First-principles data

With r2SCAN+U, we obtain for lead iron vanadium oxide (PbFe4V2O12) (No. 160) a shear modulus of 45 GPa and an elastic modulus of 122 GPa.
With HSE06, we obtain for PdAu4 (Immm) a calculated band gap E_g of 0.00 eV.
With r2SCAN, we obtain for intermetallic Co8Ni23Ag (No. 123) a site magnetic moment (max.) of 2.07 Bohr magnetons, a J_s of 1.10 T, a magnitude of the spin polarisation of the Fermi-level density of states of 73 % and an E(lowest non-FM order) − E(FM) of 61 meV per magnetic atom.
Calculations on a neutral In vacancy in ZnInGaO4 (R3m) (In-rich) with r2SCAN yield an energy of formation of 9.35 eV.
Calculations on conduction-band electrons in C16H8Cl2Cu2N4O2 (No. 2) with r2SCAN + SOC (remark: The undoped crystal's own electrons and holes change the coefficient by 10 μV/K or more up to 10¹⁹ per cm³ at 300 K, up to 10²⁰ at 600 K and up to 10²¹ at 900 K, and the second set's often at heavier doping and lower temperature too. Those values, of which some even have their sign reversed, hang on the gap, and on giving electrons and holes the same relaxation time. r2SCAN usually makes a gap too narrow. HSE06 gives these bands a gap of 0.80 eV; The electrons are so heavy that they may hop rather than move in bands, which the calculation assumes) yield a thermopower at 900 K for a doping level of 1e+18 cm⁻³ of 142 uV/K, a thermopower at 900 K for a doping level of 1e+19 cm⁻³ of 140 uV/K, a thermopower at 900 K for a doping level of 1e+20 cm⁻³ of 119 uV/K and a thermopower at 900 K for a doping level of 1e+21 cm⁻³ of -22 uV/K.
Calculations on gallium(III) telluride (No. 9) with r2SCAN and r2SCAN+rVV10 (remark: signs depend on the cell's orientation) yield an electronic contribution to the Pockels coefficient r33 of -10.7 pm/V, an electronic contribution to the Pockels coefficient r21 of -5.24 pm/V, an electronic contribution to the Pockels coefficient r62 of -5.10 pm/V, an electronic contribution to the Pockels coefficient r23 of 3.73 pm/V, an electronic contribution to the Pockels coefficient r42 of 3.32 pm/V and an electronic contribution to the Pockels coefficient r11 of 4.11 pm/V.
In the lab, Hf3N4 (I-43d) shows a volume of 10.75 Å³/atom (diffraction). Calculations on hafnium(IV) nitride (No. 62) with r2SCAN+rVV10 yield a volume of 11.4 Å^3/atom.
With r2SCAN, we obtain for gallium aluminum arsenide (Ga4Al3As7) (No. 146) (P = 6 GPa) a calculated band gap E_g of 1.66 eV.
Calculations on GaSc4GeC2 (No. 187) with r2SCAN yield a spectral reflectance R(λ) at 450 nm of 41 %, a spectral reflectance R(λ) at 550 nm of 51 %, a spectral reflectance R(λ) at 633 nm of 57 % and a spectral reflectance R(λ) at 650 nm of 57 %.
With HSE06, we obtain for the F–vacancy complex (F_O–V_Sn) in rutile tin dioxide (No. 136) (remark: F_O–v_Sn(+2) can rearrange into a lower defect; the host may rearrange around F_O–v_Sn(+2); a lower state of F_O–v_Sn(+2) may be missing; the host may rearrange around F_O–v_Sn(+1); F_O–v_Sn can rearrange into a lower defect) a double donor level (+1/+2) above E_v of 0.99 eV and a double donor level (+1/+2) below E_c of 1.85 eV.
Calculations on TmCrO4 (I4122) with r2SCAN+U yield an E_f of -2.83 eV atom⁻¹.
Calculations on rubidium bismuth osmium oxide (RbBiOsO6) (No. 149) with r2SCAN yield a volume of 18.3 Å^3/atom.
With PET-OMat-S (machine-learned potential), we obtain for NiRu3Zr2SiGe2 (No. 6) a volume of 15.6 Å^3/atom.
With r2SCAN, we obtain for CuZn2 (Cmcm) a first-neighbor distance r(Cu–Zn) of 2.56 Å.
With r2SCAN, we obtain for intermetallic Nb4Mo8IrRh3 (No. 8) (biaxial ε_∥ = +1.5%, (001) plane) a volume of 16.2 Å^3/atom.
Calculations on intermetallic Ba2Mg6AgAl (No. 166) with r2SCAN yield a hyperbolic bandwidth of 0.00 eV and an average interband contribution to Im(ε) in the 800–2500 nm range of 40.
Calculations on NaFeO3 (R-3) with PBEsol+DMFT yield a max. long-lived d moment (PM state) of 2.813 Bohr magnetons and a largest equal-time local magnetic moment of any d shell of 3.086 Bohr magnetons.
With r2SCAN+U+rVV10, we obtain for CrPaCl6 (C2/m) an energy above the hull (EAH) of 41 meV/atom, a density of 3.82 g cm⁻³ and a SOC-corrected formation energy of -1.841 eV atom⁻¹.
Experimentally, MgSO4 (phase not stated) has a refractive index of 1.56 (293 K). Calculations on magnesium sulfate (No. 216) with HSE06+BSE yield an electron–hole binding energy of the lowest direct excitonic state of 1.982 eV and a n_BSE(589 nm) of 1.440.
Calculations on LaAg2Al2 (I4/mmm) (+3% uniaxial strain along [110], other dimensions held) with HSE06 yield a lowest optical phonon frequency at Γ (imaginary shown as negative) of 50.76 1/cm.
Calculations on CuFeO(PO4) (Pnma) with r2SCAN+U yield a largest phonon frequency in the Brillouin zone of 1162 1/cm, an ω_LO,max at Γ of 1162 1/cm, a DOS-weighted average phonon frequency ω_av of 448 1/cm, a Debye temperature Θ_D based on the mean phonon frequency ⟨ω⟩ of 860 K, a maximum phonon gap of 320 1/cm and a zero-point energy (ZPE) of 83.3 meV/atom.
Calculations on copper vanadium oxide (CuVO3) (No. 8) with r2SCAN yield a C11 of 43.2 GPa, a C12 of 16.4 GPa, a C13 of 1.2 GPa, a C22 of 125 GPa, a C23 of 8.9 GPa and a C33 of 16.9 GPa.
With r2SCAN+rVV10, we obtain for platinum titanium telluride (PtTi2Te6) (No. 162) a DOS at E_F with SOC of 0.39 per eV per atom.
Calculations on indium (No. 64) with r2SCAN yield a Re ε_r at 633 nm wavelength of -10 and an ε_2 at 633 nm of 55.